DFT results

Q: What does HSE06 + SOC give for the junction between MgSe and In₀.₉₃₇₅Al₀.₀₆₂₅As₀.₆₈₇₅P₀.₃₁₂₅ on a (110) MgSe substrate?
A: The hole barrier from the first layer into the second is -1.763 eV, the calculated first layer's gap is 3.523 eV and the calculated second layer's gap is 0.780 eV.

Task: estimate the HSE06 result for In₂B₂P₃As (space group P3m1).
Answer: volume 18 Å³ per atom

Q: What does r2SCAN+rVV10 give for Ga₁₁La₃ (space group Immm)?
A: The magnetic moment is 0.0 μB per atom.

Task: estimate the r2SCAN result for RbNaHfF6 (space group P-31c).
Answer: energy above hull 28 meV/atom, cohesive energy 5.15 eV/atom, density 3.90 g/cm³ and formation energy with spin-orbit coupling -3.654 eV/atom

Q: What does r2SCAN give for RhAsSe (space group P2₁3) (600 K)?
A: The lattice thermal conductivity is 13 W/(m K), the isotopically pure lattice thermal conductivity is 13 W/(m K), the lattice thermal conductivity in 100 nm grains is 8.7 W/(m K), the lattice thermal diffusivity is 5.6 mm²/s, the isochoric heat capacity is 2.29 MJ/(m³ K) and the heat capacity weighted anharmonic linewidth percent of frequency is 0.42.

Q: What does r2SCAN give for BaCa2F7 (space group C2/m)?
A: The field gradient Vzz (Ba) is 10.2 ×10²¹ V/m², the field gradient's asymmetry (Ba) is 0.58, the quadrupole coupling size (Ba) is 58.3 MHz, the highest NQR line (Ba) is 30.7 MHz, the field gradient Vzz (Ca) is 1.62 ×10²¹ V/m² and the field gradient's asymmetry (Ca) is 0.34.

Q: What does RPA+ on HSE06's orbitals give for migration of the Na interstitial in wurtzite beryllium oxide (q=+1) (remark: this method missed its lab check)?
A: The migration barrier (within the (0 0 1) plane) is 0.66 eV.

Q: What does r2SCAN give for PtLa₂CaO₆ (space group P2₁/c)?
A: The energy above hull is 0.0 meV/atom, the cohesive energy is 6.04 eV/atom, the density is 7.33 g/cm³ and the formation energy with spin-orbit coupling is -2.787 eV/atom.

Q: What does r2SCAN give for Na5SiAs3 (space group P21/c)?
A: The electron mass (along b) is 0.57 m_e, the electron mass (normal to the ab plane) is 0.63 m_e and the electron mass (along a) is 1.9 m_e.

Q: What does r2SCAN give for Cu₂PO₄F (space group C2/c)?
A: The hole mass (at 21° from the normal to the ab plane) is 8.8 m_e, the hole mass (along b) is 32 m_e and the hole mass (at 6° from [10−1]) is 41 m_e.

Q: What does r2SCAN give for Pd₄BaAs₃ (space group P4/mmm)?
A: The absorption of a small sphere in water (400 to 700 nm) is 31 μm²/μm³ and the absorption of a small sphere in water (700 to 1350 nm) is 6.2 μm²/μm³.

Q: What does PET-OMat-S (machine-learned potential) give for Ta₆TiHfSi₄ (space group Amm2)?
A: The shear modulus (Hill average) is 105.4 GPa, the Young's modulus (Hill average) is 266.8 GPa, the highest zone-centre vibration of the computed cell is 411.3 cm⁻¹, the energy of mixing from HfTa3Si2 and TiTa3Si2 in the Fmm2 structure is -0.121 meV/atom, the Poisson's ratio (Hill average) is 0.266 and the longitudinal speed of sound in a polycrystal is 5.239 km/s.

Q: What does r2SCAN+rVV10 with independent particles and G0W0's gap, where absorption reaches 1 per μm give for BiSbTeSe2 (space group R3m) (on the r2SCAN+rVV10 structure)?
A: The calculated optical gap is 0.93 eV.
When BiSbTeSe2 (alloy, R-3m) is measured, the band gap is 0.16 eV (300 K, onset of infrared transmittance).

Task: estimate the HSE06 result for rubidium hypophosphite (space group Pnma).
Answer: calculated band gap 6.8 eV

Task: estimate the r2SCAN result for Ta₂ZnN₄ (space group Fd3̄m).
Answer: field gradient Vzz (Zn) 0.00 ×10²¹ V/m², field gradient Vzz (Ta) -4.69 ×10²¹ V/m², field gradient's asymmetry (Ta) 0.00, quadrupole coupling size (Ta) 360 MHz, highest NQR line (Ta) 77.0 MHz and field gradient Vzz (N) 1.35 ×10²¹ V/m²

Task: estimate the r2SCAN shifted to the HSE06 gap result for α-rubidium azide.
Answer: onset of direct absorption at 1 per μm 5.83 eV, calculated onset above band gap 0.29 eV, onset of direct absorption at 10 per μm 5.96 eV, direct absorption at 589 nm 0.00 per μm and efficiency of an ideal solar cell 0.5 μm thick by direct absorption 0.0 %

Q: What does HSE06 give for zinc gallate spinel (+0.5% (001) biaxial strain)?
A: The density is 6.103 g/cm³, the mean distance to the nearest neighbour is 1.986 Å, the shortest distance from Zn to its first shell of neighbours is 1.985 Å, the longest distance from Zn to its first shell of neighbours is 1.985 Å and the strain normal to the (001) plane is -0.541 %.
Experimentally, unstrained ZnGa2O4 (spinel, Fd-3m) has a density of 6.17 g/cm³ (single crystal).

Q: What does r2SCAN give for the (131) surface of Cr2B3 (space group Cmcm) (ending in B over CrB2)?
A: The surface energy is 2.4 J/m².

Task: estimate the HSE06 + SOC result for conduction electrons in BaTa₂O₁₁As₂ (space group R3̄m).
Answer: highest power factor over relaxation time (300 K) 5.5 ×10¹⁰ W/(m K² s), highest power factor over relaxation time (600 K) 17 ×10¹⁰ W/(m K² s) and highest power factor over relaxation time (900 K) 34 ×10¹⁰ W/(m K² s)

Task: estimate the r2SCAN result for AlMn₃Ti₂ (space group P6₃/mmc).
Answer: density 5.44 g/cm³, cohesive energy 3.98 eV/atom and states at Fermi level 0.78 per eV per atom

Task: estimate the r2SCAN+rVV10 result for PuAc₃Rb₃S₈ (space group R3̄m).
Answer: sizes of spin moments (with spin-orbit coupling, Pu) 3.82 μB and net spin moment (with spin-orbit coupling) 3.85 μB per formula unit

Task: estimate the r2SCAN result for the NiCo₄Ru(010) surface (space group Amm2) (7.5 Å thick layer).
Answer: magnetic moment 1.6 μB per atom

Q: What does r2SCAN+rVV10 give for Cs₆ICl₅ (space group P4/mmm)?
A: The formation energy is -2.2 eV per atom.

Task: estimate the r2SCAN result for GaZrLa (space group P4/nmm).
Answer: quadrupole coupling size (Zr) 3.25 MHz, highest NQR line (Zr) 0.974 MHz, field gradient Vzz (Ga) 1.66 ×10²¹ V/m², field gradient's asymmetry (Ga) 0.00, quadrupole coupling size (Ga) 6.87 MHz and highest NQR line (Ga) 3.43 MHz

Task: estimate the r2SCAN+rVV10 result for ZrNp₃Rb₃S₈ (space group R3̄m).
Answer: electrons per atom (filled shells, Rb 4p) 6.0, band centre from the valence band top (filled shells, Rb 4p) -11.96 eV, electrons per atom (filled shells, Np 6d) 1.9, electrons per atom (filled shells, Np 5f) 4.2, band centre from the valence band top (filled shells, Np 5f) -0.79 eV and electrons per atom (filled shells, Zr 4d) 2.5

Task: estimate the r2SCAN result for AlFeRh₂ (space group P4/mmm).
Answer: magnetic moment 1.1 μB per atom

Task: estimate the r2SCAN+U result for NiMgP₂O₇ (space group P1̄).
Answer: rms displacement along one axis at 298 K (Mg) 0.076 Å, rms displacement along one axis at 298 K (Ni) 0.076 Å, rms displacement along one axis at 298 K (P) 0.063 Å and rms displacement along one axis at 298 K (O) 0.087 Å

Task: estimate the r2SCAN result for Al₆Zn₇ (space group R3̄m).
Answer: mean Bader basin volume (Zn) 15.5 Å³ and mean Bader basin volume (Al) 15.3 Å³

Task: estimate the r2SCAN result for IrAgZn2 (space group P4/mmm).
Answer: mean Bader charge (Ir) -0.78 e, mean Bader charge (Ag) -0.18 e and mean Bader charge (Zn) 0.48 e

Q: What does r2SCAN give for InPd₂Y₅ (space group I4/mcm)?
A: The nearest neighbours (Pd–Pd) is 2.96 Å, the nearest neighbours (Y–Pd) is 2.99 Å and the nearest neighbours (Y–In) is 3.31 Å.

Task: estimate the B3LYP result for Ca3ZrSi2O9 (space group P21/c).
Answer: lattice constant a 7.409 Å, lattice constant b 10.316 Å, lattice constant c 10.495 Å and cell angle β 91.06 degrees

Q: What does r2SCAN give for In₇Ag₅Ca (space group Imm2)?
A: The states at the Fermi level per eV per atom of its element (Ca 3d) is 0.33, the states at the Fermi level per eV per atom of its element (Ag 4d) is 0.045, the states at the Fermi level per eV per atom of its element (In 5s) is 0.11 and the states at the Fermi level per eV per atom of its element (In 5p) is 0.29.